We ran DFT (r2SCAN) on dhcp cobalt and found that its atomic volume is 11 Å³ per atom. When Co (Fm-3m) is measured, the volume is 11.13 Å³/atom (diffraction).

When ordered Mg₀.₅Hg₀.₅Te (space group Pmn2₁, no. 31) is calculated with r2SCAN+rVV10, the formation energy from the elements is -0.6 eV/atom.

When NH₄Mg(HSO₄)(SO₄)·2H₂O (space group P1̄, no. 2) is calculated with r2SCAN+rVV10 shifted to the HSE06 gap, the long-wavelength index of refraction is 1.54, the ion-clamped dielectric constant is 2.36, the real refractive index (589 nm) is 1.54, the Δn (long-wavelength limit) is 0.020, the double refraction for 589 nm light is 0.020 and the Abbe coefficient is 90.

When UPH (space group P6̄m2, no. 187) is calculated with DFT (r2SCAN), the D(EF) is 0.060 per eV per atom.

When n-type carriers in MgZn(SO₄)₂ (space group P2₁/c, no. 14) is calculated with r2SCAN+SOC, the Seebeck coefficient S at T = 900 K and doping concentration 1e+18 cm⁻³ is -563 uV/K, the Seebeck coefficient S at T = 900 K and doping concentration 1e+19 cm⁻³ is -366 uV/K and the Seebeck coefficient S at T = 900 K and doping concentration 1e+20 cm⁻³ is -180 uV/K.

When Mg₂InCr₃S₈ (space group R3̄m, no. 166) is calculated with DFT (r2SCAN), the C11 is 134 GPa, the C12 is 55.3 GPa, the C13 is 53.0 GPa, the C33 is 152 GPa, the C44 is 28.5 GPa and the C14 is 11.1 GPa.

When Rh4SnAs3 (space group Pm) is calculated with DFT (r2SCAN), the 4d orbital population per Rh atom (occupied states) is 8.3, the rhodium 4d band centre (filled states only, Fermi level at zero) is -3.05 eV, the 5s orbital population per Sn atom (occupied states) is 1.4, the tin 5s band centre (filled states only, Fermi level at zero) is -8.22 eV, the 5p orbital population per Sn atom (occupied states) is 2.5 and the tin 5p band centre (filled states only, Fermi level at zero) is -3.92 eV.

When GdCo₂Ge₂ (space group I4/mmm, no. 139) (+4.5% shear strain between [001] and [100]) is calculated with DFT (r2SCAN) (remark: doubtful: the result may have an error that comes from the set-up or the analysis), the largest single-site spin moment (m_max) is 7.153 μB.